ZnF<sub>3</sub> in #167 by DFT (r2SCAN) -> isochoric heat capacity (50 K) 16.4 J/(mol K), isochoric heat capacity (100 K) 45.2 J/(mol K), isochoric heat capacity (200 K) 75.6 J/(mol K), isochoric heat capacity (298 K) 86.8 J/(mol K), isochoric heat capacity (600 K) 96.4 J/(mol K), isochoric heat capacity (1000 K) 98.4 J/(mol K)
Suzuki-type Li<sub>6</sub>MgCl<sub>8</sub> in #225 by DFT (r2SCAN) -> isochoric heat capacity (50 K) 75 J/(mol K), isochoric heat capacity (100 K) 210 J/(mol K), isochoric heat capacity (200 K) 315 J/(mol K), isochoric heat capacity (298 K) 345 J/(mol K), isochoric heat capacity (600 K) 366 J/(mol K), isochoric heat capacity (1000 K) 372 J/(mol K)
Ti<sub>2</sub>Ni<sub>3</sub>Zn<sub>2</sub> in #166 by DFT (r2SCAN) -> energy above hull 46 meV/atom, cohesive energy 4.11 eV/atom, states at Fermi level 0.51 per eV per atom, unenhanced Sommerfeld coefficient 8.40 mJ/(mol K²), density 7.14 g/cm³
orthorhombic Y₂ZnB₂ in Cmmm by DFT (r2SCAN) -> energy above hull 62 meV/atom, cohesive energy 4.89 eV/atom, states at Fermi level 0.57 per eV per atom, unenhanced Sommerfeld coefficient 6.75 mJ/(mol K²), density 5.30 g/cm³
ScFe<sub>4</sub>Si<sub>2</sub> in #136, (001) surface plane, film thickness 3.7 Å by PBEsol+DMFT -> electronic heat capacity coefficient γ 106.40 mJ/(mol K²)
Fe<sub>4</sub>RhIr in #12 by DFT (r2SCAN) -> energy above hull 7 meV/atom, cohesive energy 5.39 eV/atom, states at Fermi level 0.50 per eV per atom, unenhanced Sommerfeld coefficient 7.02 mJ/(mol K²), density 11.11 g/cm³, formation energy with spin-orbit coupling -0.180 eV/atom
HgCdSeS in R3m by r²SCAN+rVV10 -> isochoric heat capacity (50 K) 44.4 J/(mol K), isochoric heat capacity (100 K) 70.4 J/(mol K), isochoric heat capacity (200 K) 89.6 J/(mol K), isochoric heat capacity (298 K) 94.8 J/(mol K), isochoric heat capacity (600 K) 98.4 J/(mol K), isochoric heat capacity (1000 K) 99.2 J/(mol K)
Ti<sub>4</sub>AlCNO in #44 by PBEsol+DMFT -> electronic heat capacity coefficient γ 4.632 mJ/(mol K²)
HoPo in Fm-3m by r²SCAN+rVV10 (remark: 4f levels left out) -> states at Fermi level 0.64 per eV per atom, unenhanced Sommerfeld coefficient 3.00 mJ/(mol K²), density 10.21 g/cm³, formation energy with spin-orbit coupling -0.962 eV/atom, states at Fermi level with spin-orbit coupling 0.64 per eV per atom
V<sub>3</sub>Rh<sub>2</sub>Pt in #123 by DFT (r2SCAN) -> energy above hull 45 meV/atom, cohesive energy 5.57 eV/atom, states at Fermi level 0.92 per eV per atom, unenhanced Sommerfeld coefficient 12.96 mJ/(mol K²), density 11.19 g/cm³, formation energy with spin-orbit coupling -0.473 eV/atom
Co3Ru2 in P4/mmm by PBEsol+DMFT -> electronic heat capacity coefficient γ 43.100 mJ/(mol K²)
Fe3S4 in C2/m by PBEsol+DMFT -> electronic heat capacity coefficient γ 59.906 mJ/(mol K²)
Ba<sub>4</sub>IrAg in #15 by DFT (r2SCAN) -> energy above hull 38 meV/atom, cohesive energy 3.23 eV/atom, states at Fermi level 0.39 per eV per atom, unenhanced Sommerfeld coefficient 5.52 mJ/(mol K²), density 5.47 g/cm³, formation energy with spin-orbit coupling -0.183 eV/atom
H-phase Ti<sub>2</sub>AlN, (11-20)-plane biaxial strain: -0.75% by PBEsol+DMFT -> electronic heat capacity coefficient γ 5.556 mJ/(mol K²) [measured: unstrained Ti2AlN (MAX phase, P63/mmc): Sommerfeld coefficient = 5.92 mJ/(mol K²) (low-temperature heat capacity)]
In<sub>2</sub>Bi in #71 by r²SCAN+rVV10 -> energy above hull 44 meV/atom, cohesive energy 2.60 eV/atom, states at Fermi level 0.50 per eV per atom, unenhanced Sommerfeld coefficient 3.57 mJ/(mol K²), density 8.45 g/cm³, formation energy with spin-orbit coupling 0.016 eV/atom [measured: In2Bi (P63/mmc): Sommerfeld coefficient = 10.62 mJ/(mol K²) (at a low temperature, by relaxation calorimetry, on a polycrystal)]
TiCo<sub>4</sub>Cu in #216 by DFT (r2SCAN) -> energy above hull 73 meV/atom, cohesive energy 4.64 eV/atom, states at Fermi level 0.97 per eV per atom, unenhanced Sommerfeld coefficient 13.74 mJ/(mol K²), density 8.01 g/cm³
Hf<sub>4</sub>Co in #87, under 6 GPa by PBEsol+DMFT -> electronic heat capacity coefficient γ 12.900 mJ/(mol K²)
Fe<sub>2</sub>V<sub>2</sub>O<sub>7</sub> in #12 by r²SCAN+U -> isochoric heat capacity (50 K) 38 J/(mol K), isochoric heat capacity (100 K) 96 J/(mol K), isochoric heat capacity (200 K) 169 J/(mol K), isochoric heat capacity (298 K) 208 J/(mol K), isochoric heat capacity (600 K) 252 J/(mol K), isochoric heat capacity (1000 K) 265 J/(mol K)
CaAg<sub>3</sub>Au<sub>2</sub> in #12 by DFT (r2SCAN) -> energy above hull 61 meV/atom, cohesive energy 3.24 eV/atom, states at Fermi level 0.28 per eV per atom, unenhanced Sommerfeld coefficient 3.96 mJ/(mol K²), density 10.49 g/cm³, formation energy with spin-orbit coupling -0.320 eV/atom
orthorhombic CuMgO₂ in Cmme by DFT (r2SCAN) -> vibrational entropy (50 K) 2.0 J/(mol K), vibrational entropy (100 K) 12.4 J/(mol K), vibrational entropy (200 K) 42.8 J/(mol K), vibrational entropy (298 K) 71.2 J/(mol K), vibrational entropy (600 K) 132.4 J/(mol K), vibrational entropy (1000 K) 181.2 J/(mol K)
V<sub>5</sub>Pd<sub>7</sub> in #12 by PBEsol+DMFT -> electronic heat capacity coefficient γ 42.73 mJ/(mol K²)
tetragonal HfNbO₄ in I4₁md by r²SCAN, quasi-harmonic to first order, at constant pressure, with the electrons' part, if any -> heat capacity at constant pressure at 300 K by r2SCAN 120.6 J/(mol K)
In<sub>2</sub>Te in #164 by r²SCAN+rVV10 -> energy above hull 24 meV/atom, cohesive energy 2.87 eV/atom, states at Fermi level 0.32 per eV per atom, unenhanced Sommerfeld coefficient 2.25 mJ/(mol K²), density 6.56 g/cm³, formation energy with spin-orbit coupling -0.263 eV/atom [measured: In2Te (phase not stated): density = 6.47 g/cm³, formation enthalpy = -19 kcal/mol (298 K)]
Sr<sub>2</sub>Ga<sub>3</sub> in #63 by r²SCAN, harmonic, at constant volume -> harmonic heat capacity at 298 K by r2SCAN 121.0 J/(mol K)